DFT results

TASK run on CdSrICl3 (space group R3m) finished: average electron effective mass = 0.84 mₑ
r2SCAN run on triclinic Ba2Cu2RhF12 (space group P-1, triclinic) finished: stiffness matrix element C45 = -3.1 GPa, stiffness matrix element C46 = -0.3 GPa, stiffness matrix element C56 = 3.6 GPa
G₀W₀@r2SCAN run on ZrGeTe4 (space group Cmc21), on the r2SCAN+rVV10 structure finished: calculated direct gap E_g^dir = 0.89 eV
PET-OMAD-S (machine-learned potential) run on orthorhombic Hf2IrPdSi2 (space group Pmc2_1, orthorhombic), superlattice with a 1 + 1 repeat finished: E_f = -1.06 eV/atom
r2SCAN run on triclinic ZnAl2Se3S (space group P1, triclinic) finished: dimensionless Fröhlich coupling strength for electrons = 0.588, polaronic binding energy of a conduction electron = 23 meV, electron polaron mass = 0.27 mₑ, mean polar LO phonon energy = 39 meV
r2SCAN+rVV10 run on monoclinic RhIrBi6 (space group C2/m, monoclinic) finished: PDOS(E_F) of rhodium 4d orbitals per eV per atom of Rh = 0.020, PDOS(E_F) of iridium 5d orbitals per eV per atom of Ir = 0.024, PDOS(E_F) of bismuth 6s orbitals per eV per atom of Bi = 0.002, PDOS(E_F) of bismuth 6p orbitals per eV per atom of Bi = 0.051
HSE06 run on orthorhombic HfTe3 (space group Cmcm, orthorhombic) finished: calculated band gap with SOC = 0.00 eV
r2SCAN with HSE06 band edges run on monoclinic Tl3BS3 (space group P2_1/m, monoclinic), S antisite on the B site (SB), at the chemical potential limit most favorable to the defect finished: defect formation energy at the valence band maximum (q = +3) = 0.85 eV, defect formation energy at the valence band maximum (q = +1) = -0.14 eV, defect formation energy at the valence band maximum (q = 0) = 0.92 eV, defect formation energy at the valence band maximum (q = -1) = 1.69 eV
r2SCAN run on Ti2NbSnN (space group Cmcm) finished: density of states at the Fermi level = 0.58 per eV per atom
r2SCAN+rVV10 run on monoclinic Ba2NiP2 (space group C2/m, monoclinic) finished: abs. cross section per particle volume (small sphere in water, 400–700 nm) = 16 μm²/μm³, abs. cross section per particle volume (small sphere in water, 700–1350 nm) = 7.1 μm²/μm³
r2SCAN+rVV10 run on As2TeSe2 (space group C2/m) finished: hole effective mass at 7° from the c* axis = 0.32 mₑ, b-axis hole effective mass = 0.62 mₑ, m_h at 7° to [100] = 0.97 mₑ
r2SCAN run on trigonal BaCaPt2Sn2 (space group P-3m1, trigonal) finished: reflectivity (450 nm) = 49 %, reflectivity (550 nm) = 47 %, reflectivity (633 nm) = 49 %, reflectivity (650 nm) = 55 %
r2SCAN run on tetragonal Mg4PtAu3 (space group P4/mmm, tetragonal) (remark: metallic, and in good metals electrons carry most of the heat) finished: B/G = 3.23, longitudinal wave velocity = 3.63 km/s, transverse wave speed c_T = 1.70 km/s, average speed of sound = 1.91 km/s, T_D = 221 K, minimum lattice thermal conductivity κ_min = 0.59 W/(m K)
HISS run on Bi4Si3O12 (space group I-43d) finished: calculated maximum bandgap in the neighbourhood of the Fermi energy = 6.133 eV, calculated gap between the highest occupied and lowest unoccupied levels = 6.133 eV [expt.: optical gap = 4.35 eV (single crystal, transmission cut-off wavelength)]
r2SCAN+rVV10 run on orthorhombic Hf5AuBi2 (space group Pnma, orthorhombic) finished: E_f = -0.28 eV/atom
r2SCAN with HSE06 band edges run on SnTa2O6 (space group C2/c), O vacancy, site 8f at 0.07 0.08 0.59 (remark: further charges may be stable) finished: zero-phonon line (ZPL) for hole capture at q = +1 = 1.76 eV, d_FC (hole capture, initial charge state +1) = 1.06 eV, avg. phonon energy (h⁺ capture at q = +1) = 33 meV, classical hole capture barrier (q = +1) = 0.11 eV, emission peak energy for radiative hole capture in charge state +1 = 0.70 eV, PL FWHM (300 K, hole capture, initial charge +1) = 0.59 eV
r2SCAN run on orthorhombic V12ZnGa3 (space group Pmmm, orthorhombic) finished: plasma energy = 2.80 eV, Fermi velocity v_F (rms) = 2.01 ×10⁵ m/s, ρ_0 × λ = 13.9 ×10⁻¹⁶ Ω m², lowest plasma frequency ω_p = 2.74 eV, maximum plasma energy ħω_p = 2.89 eV, best-axis ρλ = 13.6 ×10⁻¹⁶ Ω m²
r2SCAN+D3(BJ) run on trigonal ordered In0.5Ga0.5Te (space group P3m1, trigonal), biaxial ε_∥ = +2.4%, (0001) plane finished: ε_⊥ (normal to the (0001) plane) = -1.712 %
r2SCAN+rVV10 run on orthorhombic HCl(100) slab finished: surface ionization potential = 8.32 eV
r2SCAN run on tetragonal Sr2RuNbO6 (space group P4/mmm, tetragonal) finished: saturation magnetization = 0.11 T, spin polarization of the density of states at the Fermi level = -81 %
r2SCAN with HSE06 band edges run on α-KHF2 (space group I4/mcm), S on F's site, in the growth that favours it most (remark: further charges may be stable) finished: E_form (E_F at midgap) = 2.80 eV
r2SCAN run on cubic V6CoAs (space group Pm-3, cubic) finished: PDOS(E_F) of vanadium 3d orbitals per eV per atom of V = 1.21, PDOS(E_F) of cobalt 3d orbitals per eV per atom of Co = 0.77, PDOS(E_F) of arsenic 4s orbitals per eV per atom of As = 0.024, PDOS(E_F) of arsenic 4p orbitals per eV per atom of As = 0.18
r2SCAN run on TlInF6 (space group P-31c) finished: energy above the convex hull = 24 meV per atom, cohesive energy of the solid = 3.60 eV/atom, density ρ = 6.01 g/cc, formation energy with SOC = -2.363 eV/atom
HSE06 run on tetragonal CuIn2PS2 (space group I-4m2, tetragonal), S antisite on the P site (SP) finished: E(+/0) - E_VBM = 0.97 eV, donor ionization energy (+/0) = 0.01 eV
r2SCAN run on monoclinic Sc4Cr2Al3C3 (space group C2/c, monoclinic) finished: principal EFG component V_zz at the Cr site = 3.76 ×10²¹ V/m², EFG asymmetry parameter η at the Cr site = 0.96, Cr quadrupolar coupling constant C_Q (absolute value) = 13.6 MHz, maximum chromium nuclear quadrupole resonance (NQR) frequency = 7.79 MHz
r2SCAN+U run on monoclinic BaMgCrF7 (space group P2_1/c, monoclinic) finished: average volume per atom = 12.9 Å³ per atom
r2SCAN+U shifted to the HSE06 gap run on orthorhombic RaSrCo2O6 (space group Amm2, orthorhombic) finished: refractive index n_a at 589 nm = 2.75, RI at 589 nm (along b) = 2.36, index of refraction for c-polarized light (589 nm) = 2.38
r2SCAN run on CuV3(PO4)6 (space group R3) finished: energy separation to the next valence band of the same spin = 0.00 eV
r2SCAN run on hexagonal NaNbO2 (space group P6_3/mmc, hexagonal), 600 K finished: cubic-to-harmonic force ratio in percent at classical thermal displacements = 17, four-phonon percentage of the total scattering rate of heat-carrying phonons = 11, percentage of κ_lat carried by phonon coherences = 2
r2SCAN run on monoclinic SrRuO3 (space group P2_1/m, monoclinic) finished: average ruthenium spin moment with its induced spin polarisation included = 2 Bohr magnetons
r2SCAN run on monoclinic NaEuP4O12 (space group P2_1/c, monoclinic) finished: b-axis hole effective mass = 38 mₑ, effective mass of holes at an angle of 23° to [101] = 38 mₑ
r2SCAN run on YIrGe2 (space group Immm) finished: mean Bader basin volume V_Bader of Y = 15.2 Å³, mean Bader basin volume V_Bader of Ir = 23.3 Å³, mean Bader basin volume V_Bader of Ge = 18.6 Å³